Laboratory data

By experiment, one obtains for LaTl3 (Pm-3m, 4 atoms per cell, experimental value quoted from Gambino et al. 1968) a unit cell volume of 111 Å³.
Measurements on TiSb2 (CuAl2 type (C16), I4/mcm, Z = 4) yield a unit cell volume of 256 Å³.
Measurements on CdO (cubic, Fm-3m, Z = 4) yield a unit cell volume of 102 Å³.
Measurements on EuF2 (cubic, Fm-3m, 12 atoms per cell) yield a unit cell volume of 200 Å³.
Measurements on ScP (NaCl type, Fm-3m, 8 atoms per cell, 298 K) yield a unit cell volume of 150 Å³.
By experiment, one obtains for LaRe4Al8 (CeMn4Al8 type, I4/mmm, 26 atoms per cell) a unit cell volume of 428 Å³.
By experiment, one obtains for ScPd3 (Pm-3m, 4 atoms per cell, diffraction) a unit cell volume of 62 Å³.
By experiment, one obtains for AsSeCl3F6 (P21/c, 44 atoms per cell, diffraction) a unit cell volume of 850 Å³.
Measurements on NdCu2Ge2 (CeAl2Ga2 type, I4/mmm, Z = 2) yield a unit cell volume of 174 Å³.
Measurements on Ba2CuBrO2 (R-3m, hexagonal axes, Z = 3, diffraction) yield a unit cell volume of 467 Å³.
Measurements on Ce2SeF4 (R-3m, hexagonal axes, Z = 3, X-ray diffraction) yield a unit cell volume of 343 Å³.
Measurements on MnC3O4N4H6 (Pca21, 72 atoms per cell, 293 K, diffraction) yield a unit cell volume of 694 Å³.
Measurements on SiI4 (cubic, Pa-3, 40 atoms per cell) yield a unit cell volume of 1730 Å³.
By experiment, one obtains for As2S3O12 (P21/c, 68 atoms per cell, diffraction) a unit cell volume of 954 Å³.
By experiment, one obtains for NaMnPO4 (Pnma, 28 atoms per cell) a unit cell volume of 332 Å³.
Measurements on YSb (rock salt, Fm-3m, 8 atoms per cell, powder XRD refinement) yield a unit cell volume of 234 Å³.
By experiment, one obtains for K2B3SbO8 (P21/c, 56 atoms per cell, 293 K, diffraction) a unit cell volume of 698 Å³.
Measurements on CdSnP2 (chalcopyrite, I-42d, Z = 4, 298 K) yield a unit cell volume of 401 Å³.
Measurements on HfZn2 (Fd-3m, Z = 8, diffraction) yield a unit cell volume of 392 Å³.
By experiment, one obtains for C7H6N4O4 (P-1, Z = 2, 295 K, diffraction) a unit cell volume of 433 Å³.
By experiment, one obtains for Na3K6GaSb4 (hexagonal, P63/mmc, Z = 2) a unit cell volume of 958 Å³.
By experiment, one obtains for CaS (rocksalt, Fm-3m, 8 atoms per cell, 298 K) a unit cell volume of 182 Å³.
By experiment, one obtains for CsVI3 (P63/mmc, 10 atoms per cell, diffraction) a unit cell volume of 387 Å³.
By experiment, one obtains for Cs2HfCl6 (K2PtCl6 type, Fm-3m, Z = 4) a unit cell volume of 1120 Å³.